Calculated properties

1. AlZrSbO6 in P4_2nm, No. 102: DFT-r2SCAN electron polaron coupling constant α 2.55, Eb (electron polaron) 210 meV, conduction-band polaron mass 1.6 m0, dimensionless Fröhlich hole–phonon coupling constant 3.31, polaron binding energy for holes 277 meV, m_pol (holes) 3.6 m0
2. rubidium tetrafluoroferrate(III) (RbFeF4) in Pmmn, No. 59: r2SCAN+U Bader volume averaged over Rb sites 25.4 Å³, Bader volume averaged over Fe sites 7.2 Å³, Bader volume averaged over F sites 14.8 Å³
3. YbCr4Al8 in I4/mmm, No. 139: DFT-r2SCAN minimum Cr–Cr interatomic distance 2.60 Å, shortest Cr–Al distance 2.61 Å, shortest Yb–Al distance 3.13 Å
4. non-crystalline Se0.46Sb0.34As0.2: DFT-r2SCAN (remark: a learned potential made the glass) low-frequency dielectric constant 25.826
5. Mg4Rh7P6 in Im-3m, No. 229: DFT-r2SCAN superconducting critical temperature Tc at μ* = 0.10 0.51 K, superconducting critical temperature Tc at μ* = 0.16 0.00 K
6. La4SbAsTe2 in P2/m, No. 10: r2SCAN+rVV10 shortest La–As distance 3.08 Å, shortest La–Sb distance 3.17 Å, shortest La–Te distance 3.24 Å
7. non-crystalline Zr0.75Al0.13Si0.12O1.94: r2SCAN+rVV10 (remark: a learned potential made the glass) minimum thermal conductivity κ_min at 300 K from the Cahill model 1.1 W m⁻¹ K⁻¹, high-temperature amorphous limit of thermal conductivity (Cahill–Pohl) 1.3 W m⁻¹ K⁻¹, vL 6.20 km s⁻¹, transverse sound velocity vt 3.24 km s⁻¹
8. Hf2V3Mn in R-3m, No. 166: DFT-r2SCAN CIE 1976 lightness 83, CIELAB a* (+ red, − green) 1, b* 5, colour coordinate C* (CIELAB) 5
9. Ca10O(PO4)6 in P-6: r2SCAN+SOC valence-band spin splitting Δv 0.00 meV, magnitude of the conduction-band spin splitting 0.00 meV
10. Ni7Sb3 in C2/m, No. 12: DFT-r2SCAN ε1 at 633 nm -5.5, Im(ε) at 633 nm 18
11. Ba2YIrO6 in Fm-3m: DFT-r2SCAN on-site magnetic moment m_Ir 0.85 Bohr magnetons, on-site magnetic moment m_O 0.12 Bohr magnetons
12. Ga2GeO4F2 in Pnma, No. 62: DFT-r2SCAN electron polaron coupling constant α 1.63, Eb (electron polaron) 119 meV, conduction-band polaron mass 0.46 m0, dimensionless Fröhlich hole–phonon coupling constant 4.67, polaron binding energy for holes 356 meV, average energy of the polar longitudinal-optic modes 71 meV
13. Mg4Co7Sb6 in Im-3m: DFT-r2SCAN bare plasma frequency ωpl 1.62 eV, RMS Fermi velocity 2.60 ×10⁵ m/s, ρ·λ 51.5 ×10⁻¹⁶ Ω m², spin polarisation of the current 12 %
14. ErTaO4 in C2/c: DFT-r2SCAN constant-volume specific heat (Cv, 298 K) 0.274 J g⁻¹ K⁻¹
15. C28H16Cu2F8N2O10 in P-1, No. 2: r2SCAN+rVV10 bulk-to-shear modulus ratio 2.45, longitudinal sound velocity 4.17 km s⁻¹, shear wave velocity 2.14 km s⁻¹, Debye-averaged speed of sound 2.40 km s⁻¹, Debye characteristic temperature 333 K, amorphous limit of the lattice thermal conductivity 1.0 W m⁻¹ K⁻¹
16. Sr2SeF2 in I4/mmm, No. 139: PET-MAD-S 1.6 (machine-learned potential) lowest ω_opt(Γ) (< 0 if imaginary) 97.25 cm^-1
17. Ti2GaAl in Fm-3m, No. 225, on the lattice of Sc2GaAl: AM05+SOC density of states within about 0.2 eV of the Fermi energy 1.536 states/eV per atom, maximum local spin moment 0.278 Bohr magnetons, largest absolute orbital contribution to an atom's magnetic moment 0.013 Bohr magnetons
18. LuOF in P21/c, temperature: 300, mass of: Lu, mass: 91.2: Boltzmann equation in the hybrid HSE06, with Lu's mass set to 91.2 ⟨κl⟩ (300 K, BTE, HSE06, one element assigned a different mass) 7.26 W m⁻¹ K⁻¹, maximum directional κ_lat at T = 300 K from the phonon BTE with HSE06 force constants and an artificial mass for one element 8.95 W m⁻¹ K⁻¹, HSE06 Boltzmann-transport lattice thermal conductivity κl along the poorest-conducting direction at 300 K after mass substitution on one element 5.60 W m⁻¹ K⁻¹, ratio of maximum to minimum directional lattice thermal conductivity at 300 K from the Boltzmann transport equation with HSE06 and a modified atomic mass for one element 1.60, directionally averaged lattice thermal conductivity of the isotopically pure crystal at 300 K from the Boltzmann transport equation using HSE06, with an altered atomic mass for one element 7.27 W m⁻¹ K⁻¹, mean frequency-normalised phonon broadening at 300 K from HSE06 Boltzmann transport with one element's atomic mass artificially changed 1.97 %
19. SrZr(PO4)2 in P-1, No. 2, substitutional aluminum impurity at the zirconium site: r2SCAN with HSE06 band edges (remark: further charges may be stable) unpaired-electron count n_unp at a net charge of 0 1, unpaired-electron count n_unp at a net charge of -1 0.00
20. K2CdO2 in Pbcn, No. 60: r2SCAN+rVV10 V/N 18.7 A^3/atom; vs experiment: volume = 19.20 Å³/atom (diffraction)
21. La2NiZn in P2_1/m, No. 11: DFT-r2SCAN Vzz(Ni) -7.67 ×10²¹ V/m², ηQ(Ni) 0.91, magnitude of e²qQ/h at the Ni site 30.0 MHz, highest Ni NQR frequency 17.0 MHz, Vzz(Zn) 6.86 ×10²¹ V/m², ηQ(Zn) 0.58
22. K2CuBr3 in Pnma: r2SCAN and r2SCAN+rVV10 high-frequency dielectric constant 3.11, phonon contribution to the static permittivity 2.47, optical refractive index 1.76, n_max − n_min 0.069, optical reflectivity at photon energies below Eg 0.076, electronic polarisability 17.1 Å³ per formula unit
23. LiErO2 in P21/c, electrons: DFT-HSE06 Seebeck coefficient S at T = 900 K and doping concentration 1e+18 cm⁻³ -537 μV/K, Seebeck coefficient S at T = 900 K and doping concentration 1e+19 cm⁻³ -341 μV/K, Seebeck coefficient S at T = 900 K and doping concentration 1e+20 cm⁻³ -158 μV/K
24. NaBa2TcH6 in Fm-3m, No. 225: DFT-r2SCAN Vzz(Na) 0.00 ×10²¹ V/m², Vzz(Ba) 0.00 ×10²¹ V/m², Vzz(Tc) 0.00 ×10²¹ V/m², Vzz(H) 0.84 ×10²¹ V/m², ηQ(H) 0.00, magnitude of e²qQ/h at the H site 0.058 MHz
25. R-3m RbLaS2(0001) covered by P-3m1 Ge2Sb2Te5(0001): r2SCAN+rVV10 ideal work of separation (W_sep) 0.22 J m-2, minimum distance across the interface d_min 3.82 Å, interfacial dipole shift 1.92 eV
26. SrCuSbOSe2 in P2_1/m, No. 11, substitutional fluorine impurity at the oxygen site: r2SCAN with HSE06 band edges unpaired-electron count n_unp at a net charge of +1 0.00, unpaired-electron count n_unp at a net charge of 0 1, unpaired-electron count n_unp at a net charge of -1 0.00
27. Co2Pt3 in I4/mmm, No. 139, (103) surface: DFT-r2SCAN surface energy σ 1.98 J m-2
28. barium yttrium oxide (BaY2O4) in Pnma, No. 62, hydrogen interstitial defect: r2SCAN with HSE06 band edges (+/-) thermodynamic transition level above the valence band edge 3.68 eV, (+/-) thermodynamic transition level below the conduction band edge 1.16 eV
29. YAu2Al in P6_3/mmc, No. 194: DFT-r2SCAN unscreened free-carrier plasma energy ħω_p 4.74 eV, smallest eigenvalue of the unscreened plasma frequency tensor 3.98 eV, first (lowest) plasmon energy 13.26 eV, Q_LSP (−ε′/ε″) at 633 nm 0.07, solar absorptance of an opaque sample 41 %, daylight transmittance of a 10 nm film 35 %
30. Pd5PtAs in P4/mmm, No. 123: DFT-r2SCAN (remark: metallic, and in good metals electrons carry most of the heat) Wiedemann–Franz estimate of κe at T = 300 K 63 W m⁻¹ K⁻¹, bulk-to-shear modulus ratio 3.43, longitudinal sound velocity 4.54 km s⁻¹, shear wave velocity 2.08 km s⁻¹, Debye-averaged speed of sound 2.34 km s⁻¹, Debye characteristic temperature 279 K, amorphous limit of the lattice thermal conductivity 0.77 W m⁻¹ K⁻¹
31. SrCaTeSe in R3m, No. 160, hydrogen interstitial defect, in the growth that favours it most: r2SCAN+rVV10 with HSE06 band edges formation energy with the Fermi level at midgap 1.76 eV
32. I41/amd ZrSiO4(100) on P63/mmc InGaO3(0001): r2SCAN+rVV10 ideal work of separation (W_sep) 1.08 J m-2, minimum distance across the interface d_min 2.10 Å, interfacial dipole shift 1.40 eV